Computed values

ReBaO$_3$Cl$_3$ (Pc) was studied in r2SCAN+rVV10, where its ΔE$_f$ equals -2.0 eV atom⁻¹.

SiC (P3m1) (at 2.5 GPa) was studied in PBEsol, where its conduction-band effective mass equals 0.35 m0. In experiments on SiC (6H, P63mc) at ambient pressure, the electron mass is 0.69 m_e.

AsP (C2/m) was studied in HSE06, on the structure from r2SCAN+rVV10, of the electrons alone, at long wavelengths, where its birefringence Δn calculated with HSE06 equals 0.691 and its index of refraction calculated with HSE06 equals 3.506.

CsCrTe2 (R-3m) was studied in r2SCAN+rVV10, where its ΔE$_f$ equals -0.8 eV atom⁻¹.

A two-dimensional (2D) nanosheet of ZrAsBr (parallel bilayer, As-on-As stacking) was studied in PBE+D3(BJ), where its interlayer binding energy of the bilayer equals 0.365 J m⁻².

MgNi4O8 (R-3m) was studied in r2SCAN+U, where its ΔE$_f$ equals -1.2 eV atom⁻¹.

ordered Nb$_{0.5}$Ta$_{0.5}$Si (Pmm2) was studied in rev-vdW-DF2, where its near-Fermi-level density of states (DOS, window half-width ≈ 0.4 eV) equals 0.406 states/eV per atom.

WNaO$_2$N (P2$_1$2$_1$2$_1$) was studied in r2SCAN, where its clamped-ion dielectric permittivity ε(∞) equals 6.77.

Within r2SCAN, ThFeCoAs2 (P4/nmm) is found to have a crystal density of 9.93 g/cc, a cohesive energy per atom of 4.88 eV atom⁻¹ and a density of states at the Fermi level of 0.545 per eV per atom.

Within PBEsol, face-centered cubic Hf is found to have a cell volume per atom of 21 Å³/atom. Experiment gives Hf (P63/mmc) a volume of 22.38 Å³/atom (diffraction).

Within r2SCAN, RuSc$_3$ (I$\bar{4}$2m) is found to have a ΔE$_f$ of -0.3 eV atom⁻¹.

AuZnRbS$_2$ (Cmme) was studied in r2SCAN+rVV10, where its crystal density equals 5.62 g/cc, its ΔE vs. competing phases equals 9 meV per atom and its cohesive energy per atom equals 3.39 eV atom⁻¹.

Within PET-OMat-S+D3(BJ) (machine-learned potential), an ultrathin sheet of monoclinic AgInCl4 (C2/m, No. 12) (1-layer slab) is found to have a cleavage energy of 0.2 J m⁻².

Within r2SCAN, GaAl$_2$As$_3$ (P1) is found to have a hole effective mass (harmonic mean over directions) of 0.254 m0.

Within r2SCAN, ZnMo$_2$N (P$\bar{3}$m1) is found to have a modulus of rigidity (G) of 71 GPa and an E of 192 GPa.

Within PBE, Cu$_3$Pt (L12, Pt richness 0.9) is found to have an average surface energy per unit area of 1.48 J m⁻² and a mean surface stress ⟨f⟩ of 1.62 N/m.

Within vdW-DF3-opt2, La3Te2I2 (R-3m) is found to have a magnetization M of 0.0 Bohr magnetons per atom.

Within r2SCANh, CsAuO2 (Immm) is found to have a calculated VBM–CBM gap of 2.9 eV.

Within PBEsol, CuWAl6 (P4/mmm) is found to have a cell volume per atom of 15 Å³/atom.

Within r2SCAN, TlCaBr3 (Cmcm) is found to have a clamped-ion dielectric permittivity ε(∞) of 3.79.

Within r2SCAN, Cr$_4$MgTe$_8$ (R$\bar{3}$m) is found to have a calculated VBM–CBM gap of 0.0 eV.

Within LDA, Si$_3$H (P$\bar{3}$m1) ((0001) biaxial strain, ε = +2%) is found to have a lowest q = 0 optical phonon frequency ν$_{opt}$ (minus sign if imaginary) of 79.62 cm^-1.

Within PBEsol, AlSb (at a pressure of 0.5 GPa) is found to have a bulk modulus B of 56 GPa. As measured, AlSb (F-43m) at ambient pressure has a bulk modulus of 59.3 GPa (single crystal, 300 K).

rock-salt NaCl (Fm-3m) (at 6 GPa) was studied in PBEsol, where its unit cell dimension a equals 5.311 Å, its crystal density equals 2.591 g/cc, its average nearest-neighbor distance equals 2.655 Å, its shortest Na–neighbor distance in the first coordination shell equals 2.655 Å, its longest Na bond length in the first coordination shell equals 2.655 Å and its relative volume variation equals -14.64 %. Experimentally, NaCl (Fm-3m) at ambient pressure has a = 5.63 Å (X-ray diffraction). Experimentally, NaCl (halite, Fm-3m) at ambient pressure has a density of 2.16 g/cm³ (298 K).